Calculated properties

Formula	Space group	Functional	Remark	Bulk over shear modulus	Longitudinal sound speed [km/s]	Transverse sound speed [km/s]	Mean sound speed [km/s]	Debye temperature [K]	Minimum lattice thermal conductivity [W/(m K)]	experiment
hafnium zirconium iridium antimonide Hf3Zr3IrSb2	P-62m	r²SCAN	metallic, and in good metals electrons carry most of the heat	1.82	4.61	2.60	2.89	310	0.71	-
rubidium vanadium chloride Rb3VCl6	C2/c	r2SCAN+U+rVV10	-	2.12	3.41	1.83	2.05	200	0.42	-
La2Pd5Pt5	Pmmm	r²SCAN	metallic, and in good metals electrons carry most of the heat	2.67	4.35	2.17	2.44	275	0.69	-
potassium tin telluride K2SnTe3	Cmce	r2SCAN+rVV10	-	1.71	2.72	1.56	1.73	156	0.30	-
HfTiO4	P-1	r²SCAN	-	2.43	6.19	3.19	3.57	480	1.4	-
ThNF (thorium nitride fluoride)	R-3m	r²SCAN	-	2.20	5.03	2.67	2.99	355	0.92	-
intermetallic Hf6Pt7Al16	Fm-3m	r²SCAN	metallic, and in good metals electrons carry most of the heat	1.77	5.24	2.98	3.31	390	0.98	-
intermetallic Mg2PtCu3	R-3m	r²SCAN	metallic, and in good metals electrons carry most of the heat	2.18	4.93	2.63	2.94	357	0.95	-
intermetallic LaNi2Al	Pmmn	r²SCAN	metallic, and in good metals electrons carry most of the heat	3.78	4.21	1.86	2.10	236	0.63	-
La4GeAs2Te	P2/m	r2SCAN+rVV10	metallic, and in good metals electrons carry most of the heat	1.73	4.35	2.49	2.76	263	0.53	-
intermetallic Mg8Al3	P-1	r²SCAN	metallic, and in good metals electrons carry most of the heat	2.22	6.16	3.27	3.65	393	0.92	-
thulium copper silicide TmCuSi	P63/mmc	r²SCAN	metallic, and in good metals electrons carry most of the heat	1.62	4.87	2.83	3.14	359	0.86	-
Y2S3 (yttrium(III) sulfide)	Pnma	r²SCAN	-	1.87	5.83	3.26	3.63	387	0.88	-
PrCr2B6	Immm	r²SCAN	metallic, and in good metals electrons carry most of the heat	1.08	8.69	5.59	6.14	860	2.4	-
intermetallic Ca2MgIn	Cmcm	r²SCAN	metallic, and in good metals electrons carry most of the heat	1.44	4.58	2.75	3.04	291	0.58	-
calcium iron cobalt carbide Ca2Fe2Co3C4	Fmmm	r²SCAN	metallic, and in good metals electrons carry most of the heat	1.78	7.62	4.32	4.80	652	1.9	-
BiAsSe3	R3m	r2SCAN+rVV10	-	1.83	3.09	1.74	1.93	194	0.42	-
Ti4Fe2Ga5	P2/m	r²SCAN	metallic, and in good metals electrons carry most of the heat	1.70	5.66	3.25	3.61	435	1.1	-
lanthanum iridium aluminum silicide La3IrAl3Si2	P-62m	r²SCAN	metallic, and in good metals electrons carry most of the heat	1.78	4.83	2.73	3.04	322	0.73	-
CaScAu2Ga2	P-3m1	r²SCAN	metallic, and in good metals electrons carry most of the heat	1.78	4.01	2.28	2.53	277	0.64	-
intermetallic CaPd5Au2	I4/mmm	r²SCAN	metallic, and in good metals electrons carry most of the heat	3.17	4.06	1.91	2.15	252	0.68	-
CrRhPt14	P4/mmm	r²SCAN	metallic, and in good metals electrons carry most of the heat	3.34	4.26	1.97	2.22	267	0.75	-
intermetallic Rh4Al	I4/m	r²SCAN	metallic, and in good metals electrons carry most of the heat	2.21	6.11	3.24	3.62	451	1.2	-
FePd (iron palladium)	Pmma	r²SCAN	metallic, and in good metals electrons carry most of the heat	3.41	4.96	2.28	2.57	319	0.92	-
SrCaMnTiO6	P4mm	r2SCAN+U	-	1.58	8.36	4.90	5.43	723	2.0	-
rhombohedral bismuth telluride	R-3m	r2SCAN+rVV10	-	1.61	2.66	1.55	1.72	157	0.30	longitudinal speed of sound = 2600 m/s (bulk reference value), transverse speed of sound = 1.55 km/s (polycrystal, 300 K, resonant ultrasound), mean speed of sound = 1.75 km/s (powder, 20 K, Debye average from the Debye level in nuclear inelastic scattering), Debye temperature = 155 K (rhombohedral)
C7H9CoNO7	P-1	r2SCAN+U+rVV10	-	2.03	5.56	3.03	3.38	490	1.5	-
potassium indium fluoride K6InF12	R-3	r²SCAN	-	2.71	3.98	1.98	2.22	248	0.62	-
intermetallic La2RhPtZn4	Amm2	r²SCAN	metallic, and in good metals electrons carry most of the heat	3.40	3.51	1.61	1.82	199	0.51	-
Sr2CaP2	Cmc21	r2SCAN+rVV10	-	1.77	4.84	2.74	3.05	293	0.60	-
intermetallic Ag4Zn7Ga	P-3m1	r²SCAN	metallic, and in good metals electrons carry most of the heat	5.60	3.71	1.41	1.60	191	0.58	-
lanthanum yttrium oxide La3Y5O12	P1	r²SCAN	-	2.51	6.17	3.14	3.52	415	1.1	-